First-principles data

At the r²SCAN level, Sc2Nb3Si3 (Amm2) shows a calculated band gap of 0.0 eV.
At the GFN1-xTB (tight binding) level, InB3N4 (Amm2) (remark: doubtful: it relaxed to a cell whose proportions differ from the given one's by over 8%) shows a calculated band gap of 0.0 eV.
At the HSE level, Ta3Nb3In2 (I4mm) shows a calculated band gap of 0.0 eV.
According to N12, VNi6Bi (P4/mmm) has a calculated band gap of 0.0 eV.
According to HSE, Cs3Rb2CuBiSb (R3m) has a calculated band gap of 1.2 eV.
According to HSE, the (110) surface of BaCrO4 (barium chromate) (I41/amd) (11.1 Å film) has a calculated band gap of 4.0 eV. In the lab, bulk BaCrO4 (Pnma) shows an optical gap of 2.63 eV (at an unstated temperature).
At the GW (G₀W₀@r2SCAN) level, BaZnBe2(BO3)2F2 (P-3) shows a calculated band gap of 8.6 eV.
According to HSE, Y3CuSnSe7 (P63) has a calculated band gap of 1.9 eV.
At the HSE level, Pb2ThF8 (C2/m) shows a calculated band gap of 6.5 eV.
According to MS1, FrAlS2 (C2/c) (on the lattice of FrGaS2) has a calculated band gap of 3.8 eV.
According to GGA-PBEsol, La6N2O2Se3S (Cm) has a calculated band gap of 1.8 eV.
At the HSE level, Al2NP (Pmc21) (at 4 GPa) shows a calculated band gap of 1.5 eV.
According to HSE, FeTeS (Pmn21) has a calculated band gap of 1.1 eV.
At the GGA-PBEsol level, V3WCo2Ge3 (Amm2) shows a calculated band gap of 0.0 eV.
At the HSE level, WTeO6 (P21/c) shows a calculated band gap of 3.3 eV.
At the r²SCAN level, BaSrAl3GaO8 (P3) shows a calculated band gap of 4.7 eV.
At the HSE level, Mg2PdAl (P4/mmm) (-1.2% uniaxial strain along [100]) shows a calculated band gap of 0.0 eV.
According to r²SCAN, ScGa2N3 (Imm2) (on the lattice of ScIn2N3) has a calculated band gap of 1.8 eV.
At the HSE level, SrSnSe3 (Pnma) shows a calculated band gap of 0.7 eV.
According to HSE, Ni15Cu4Ge (P4/mmm) has a calculated band gap of 0.0 eV.
According to HSE, Ba3YMo2O9 (Cm) has a calculated band gap of 1.5 eV.
At the DD-r2SCANH level, Li2CaSiO4 (I-42m) shows a calculated band gap of 9.3 eV.
At the r²SCAN level, Nb2Hf2GeSi (P4mm) shows a calculated band gap of 0.0 eV.
At the r²SCAN level, SrSbO2Br (Cmcm) shows a calculated band gap of 3.4 eV.